1. cubic AlAs: PBEsol relative permittivity εr (electronic contribution, averaged over directions) 9.547, zero-frequency electronic refractive index (directional average) 3.090, optical anisotropy Δn (ne − no) 0.000 [expt.: electronic permittivity = 8.16 (300 K), refractive index = 3.2 (sphalerite, at 540 nm)]
2. SrAg3Rh4O12 (space group Im-3, no. 204): r2SCAN DOS(EF) 0.34 per eV per atom
3. FeCo4Al3 (space group P4/mmm, no. 123): HSE12s DOS within ~0.2 eV of EF 0.298 states/eV per atom, spin polarization P close to the Fermi level -37.01 %, maximum site-projected spin moment 3.555 μB
4. Na2PdS2 (space group Cmc21): r2SCAN+rVV10 G 19 GPa, elastic modulus (E) 50 GPa
5. Mg2BrCl3 (space group R-3m, no. 166): r2SCAN+rVV10 hull distance 5 meV/atom, cohesive energy of the solid 3.60 eV/atom, ρ 2.78 g cm⁻³
6. KTl2SrBr5 (space group Cmc2_1, no. 36): r2SCAN+rVV10 abs(CQ) for Sr 12.3 MHz, highest pure quadrupole resonance frequency of strontium 2.04 MHz
7. MnSn2O2Cl2, sulfur substituting for chlorine in a sheet, on 1 of 10 sublattice sites: r2SCAN+rVV10 (remark: not the ground state; doubtful) electron work function 5.00 eV
8. Ca4Cu3Zn2P5 (space group P6_3/mmc, no. 194), conduction electrons: HSE06 with spin–orbit coupling thermopower at 900 K for a doping level of 1e+18 cm⁻³ 119 uV/K, thermopower at 900 K for a doping level of 1e+19 cm⁻³ -295 uV/K, thermopower at 900 K for a doping level of 1e+20 cm⁻³ -338 uV/K, thermopower at 900 K for a doping level of 1e+21 cm⁻³ -163 uV/K
9. K2RbPS4 (space group I-42m, no. 121): PET-OMat-S (machine-learned potential) lowest ω_opt(Γ) (< 0 if imaginary) 44.05 1/cm
10. Sr2GaNbO6 (space group I4/m, no. 87): MACE-MPA-0 (machine-learned potential) lowest ω_opt(Γ) (< 0 if imaginary) -34.84 1/cm
11. fluorite-type SrCl2: optB88-vdW atomic volume 28.2 Å³/atom [expt.: volume = 28.23 Å³/atom (diffraction)]
12. Ta77Si23 amorphous alloy: r2SCAN (remark: a learned potential made the glass; this method failed its lab check) total thermal conductivity κ_tot at 600 K 8.69 W/m·K
13. Gd2SnS5 (space group Pbam, no. 55): r2SCAN a-axis hole effective mass 0.60 m_e, mh* along c 1.5 m_e, b-axis hole mass mh,b 1.5 m_e
14. VRh2Pd (space group P4/mmm, no. 123): r2SCAN (remark: metallic, and in good metals electrons carry most of the heat) electronic thermal conductivity from the Wiedemann–Franz law at room temperature 28 W/m·K, Pugh's ratio B/G 1.86, longitudinal speed of sound 6.10 km s⁻¹, sound velocity vT (shear mode) 3.41 km s⁻¹, average speed of sound 3.80 km s⁻¹, θ_Debye 472 K, minimum lattice thermal conductivity 1.3 W/m·K
15. monoclinic ZrO2 (space group P21/c), Nb on Zr's site next to Sc on Zr's site: HSE06 complex binding energy (> 0 is attractive) for Nb_Zr (q = +1) + Sc_Zr (q = 0) → (Nb_Zr–Sc_Zr) (q = +1) 0.10 eV, complex binding energy (> 0 is attractive) for Nb_Zr (q = +1) + Sc_Zr (q = -1) → (Nb_Zr–Sc_Zr) (q = 0) 0.27 eV, complex binding energy (> 0 is attractive) for Nb_Zr (q = 0) + Sc_Zr (q = -1) → (Nb_Zr–Sc_Zr) (q = -1) 0.04 eV, complex binding energy (> 0 is attractive) for Nb_Zr (q = -1) + Sc_Zr (q = -1) → (Nb_Zr–Sc_Zr) (q = -2) -0.15 eV
16. orthorhombic MgSiN2 (space group Pna21), N vacancy, site 4a at 0.11 0.16 0.42: HSE06 (3+/2+) charge transition level above the VBM 0.64 eV, (3+/2+) charge transition level below the CBM 4.89 eV, (2+/1+) charge transition level above the VBM 0.82 eV, (2+/1+) charge transition level below the CBM 4.71 eV, (1+/0) charge transition level above the VBM 3.65 eV, (1+/0) charge transition level below the CBM 1.88 eV